orthorhombic Rb3PS4 (Pnma)
functional: r2SCAN+rVV10
volume: 29.1 Å^3/atom

orthorhombic InNbO4 (Pnc2), +1.2% (001) biaxial strain
functional: PET-OMat-S (machine-learned potential)
volume: 12.9 Å^3/atom
lab value: unstrained InNbO4 (P2/c): volume 11.96 Å³/atom (diffraction)

orthorhombic YRuCu (Imma), -2% (001) biaxial strain
functional: PET-OMat-S (machine-learned potential)
volume: 16.9 Å^3/atom

Pb5SnSe6 (P-3m1)
functional: PET-OMAD-S (machine-learned potential)
volume: 28.1 Å^3/atom

rhombohedral La8Sb3AsTe4 (R-3m)
functional: r2SCAN+rVV10
volume: 33.6 Å^3/atom

CdSnxSi1−xP2 (x = 0.1) (I-42d), random solid solution
functional: r2SCAN+rVV10
volume: 21.4 Å^3/atom

Y3Ni2Si2 (Immm)
functional: DFT (r2SCAN)
volume: 20.1 Å^3/atom

hexagonal Mg4IrPtSi2 (P-6m2)
functional: DFT-PBEsol
volume: 16.6 Å^3/atom

B20 MnGe
functional: DFT (r2SCAN)
volume: 14.4 Å^3/atom

orthorhombic Mg5BeNiO8 (Immm)
functional: DFT (r2SCAN)
volume: 9.1 Å^3/atom

tetragonal CuAlCl4 (I-4)
functional: vdW-DF-cx
volume: 23.0 Å^3/atom
lab value: CuAlCl4 (Pna21): volume 25.06 Å³/atom (293 K, diffraction)

tetragonal Fe3Ni12Zn (P4/mmm)
functional: DFT (r2SCAN)
volume: 10.9 Å^3/atom

perovskite KZnF3 (Pm-3m), +2.4% (110) biaxial strain
functional: PET-OMat-S (machine-learned potential)
volume: 14.5 Å^3/atom
lab value: unstrained KZnF3 (Pm-3m): volume 13.29 Å³/atom (diffraction)

rhombohedral BaAgAuZn (R3m)
functional: DFT (r2SCAN)
volume: 25.8 Å^3/atom

monoclinic Sr3Rh (C2/m)
functional: r2SCAN+rVV10
volume: 41.5 Å^3/atom

triclinic C14H17N5 (P-1)
functional: r2SCAN+rVV10
volume: 8.5 Å^3/atom

monoclinic LaInBi3 (P21/m)
functional: r2SCAN+rVV10
volume: 32.3 Å^3/atom

CaAuSb (P63mc), -1.2% uniaxial strain along [1-100]
functional: DFT (r2SCAN)
volume: 25.1 Å^3/atom
lab value: unstrained CaAuSb (P63/mmc): volume 23.85 Å³/atom (diffraction)

orthorhombic TiCu2 (Cmcm), uniaxially strained by +0.75% along [001]
functional: DFT-PBEsol
volume: 12.9 Å^3/atom

triclinic C13H21NaO4 (P1)
functional: r2SCAN+rVV10
volume: 8.8 Å^3/atom

monoclinic Sb2O2(CO3) (Cm)
functional: r2SCAN+rVV10
volume: 14.1 Å^3/atom

cubic YLa3O (Pm-3m)
functional: DFT (r2SCAN)
volume: 28.0 Å^3/atom

monoclinic Zn4SSeTe2 (C2/m)
functional: DFT-PBEsol
volume: 19.7 Å^3/atom

orthorhombic ErCoGe (Pnma)
functional: DFT (r2SCAN)
volume: 17.2 Å^3/atom

L12 NbRh3
functional: HSE12
volume: 14.1 Å^3/atom
lab value: volume 14.34 Å³/atom (diffraction)

trigonal CePaCo2P2 (P-3m1)
functional: DFT (r2SCAN)
volume: 17.0 Å^3/atom

monoclinic Ag3NiBr2F6 (C2/m)
functional: r2SCAN+U
volume: 16.5 Å^3/atom

rhombohedral WSnS2Se2 (R3m), at a pressure of 3 GPa
functional: r2SCAN+D3(BJ)
volume: 20.2 Å^3/atom

monoclinic SrGdF5 (C2/c)
functional: DFT (r2SCAN)
volume: 14.0 Å^3/atom

tetragonal CrMn3 (P4/mmm)
functional: DFT (r2SCAN)
volume: 14.6 Å^3/atom

C3BrN (P21/m), at 3 GPa
functional: SCAN+rVV10
volume: 15.3 Å^3/atom

tetragonal CeGdCu2O2S2 (P4mm)
functional: DFT (r2SCAN)
volume: 15.9 Å^3/atom